Simulation summary

We ran DFT-PBE on Ca2Si in Fm-3m, #225 (remark: without LO-TO splitting) and found that its highest zone-center phonon is 215 cm⁻¹.
When InBaTlF6 in F-43m, #216 is calculated with hybrid DFT (HSE06) (remark: without LO-TO splitting), the highest zone-center phonon is 512 cm⁻¹.
When B2AlAs3 in I-4m2 is calculated with PET-OMAD-S (machine-learned potential) (remark: without LO-TO splitting), the highest zone-center phonon is 657 cm⁻¹.
We ran DFT (LDA) on rock-salt InAs in Fm-3m, #225 (remark: without LO-TO splitting) and found that its highest zone-center phonon is 129 cm⁻¹. Experiment gives InAs (zincblende, F-43m) a highest zone-centre phonon of 217.4 cm⁻¹ (300 K, polarized micro-Raman).